crystal, space group, method, remark, E_form [eV/atom], observed
TiV2Ir5, Pbam, r²SCAN, -, -0.61, -
xenotime-type lanthanum phosphate, -, r²SCAN, -, -3.26, "LaPO4 (P21/c): formation enthalpy = -1994 kJ/mol (powder, 298 K, oxide melt solution calorimetry)"
Sr2PtCuP2, P-6m2, r²SCAN, -, -1.10, -
Heusler Pd2MnSb, Fm-3m, r²SCAN, -, -0.45, -
C8H7N3O3S, P-1, r2SCAN+rVV10, -, -0.22, -
Rb3Cu2ZnF9, C2, r2SCAN+U, -, -2.53, -
In5As4Sb, I-4, r²SCAN, -, -0.35, -
Zr4AsTe5, C2/m, r²SCAN, -, -1.07, -
MgCdGe2As4, I-4, r2SCAN+rVV10, -, -0.24, -
PdAl2Se4, I-42m, r²SCAN, -, -0.67, -
(NH3OH)2SiF6·2H2O, C2/c, r2SCAN+rVV10, -, -1.46, -
NaLuS2, R-3m, PBE+D3, -, -1.92, -
TiTaSnC, P63mc, r²SCAN, -, -0.61, -
Sr4Ga3Ge, Pmm2, r²SCAN, -, -0.56, -
Y2Au3Al5, Cmc21, r²SCAN, -, -0.72, -
carbon diselenide (CSe2), P6_3/mmc, HSE, doubtful: it includes the strain energy of another functional's geometry, 1.84, -
TaAl2, P4/mmm, RPA@r2SCAN, -, 0.03, -
Mg2Pt2Ga3, C2/m, r²SCAN, -, -0.70, -
monoclinic lanthanum dititanate, -, GGA-PBEsol, -, -3.44, -
Ba2Rh3Bi4, Fmmm, r2SCAN+rVV10, -, -0.52, -
BaCu2Sn2, C2/m, r²SCAN, -, -0.38, -
CeGdSe3, Pnma, r2SCAN+rVV10, -, -2.20, -
AlV2Se4, Fd-3m, r2SCAN+rVV10, -, -1.00, -
GeSi2O2, P2_1, r²SCAN, -, -1.74, -
CsPS3, Immm, DFT-LDA, -, -0.83, -
YPd2Ag, Fm-3m, r²SCAN, -, -0.63, -
Cd2TaN3, Cmc2_1, B3LYP, -, -0.36, -
Na2HgS2, I4/mmm, GGA-PBEsol, -, -0.77, -
V5WMo2, Pbam, r²SCAN, -, -0.02, -
CaPd3B, P4mm, r2SCAN+rVV10, -, -0.57, -
ZrTaNbMoS8, Cm, rev-vdW-DF2, -, -1.19, -
Ba2Ca3Ga2, C2/m, r²SCAN, -, -0.28, -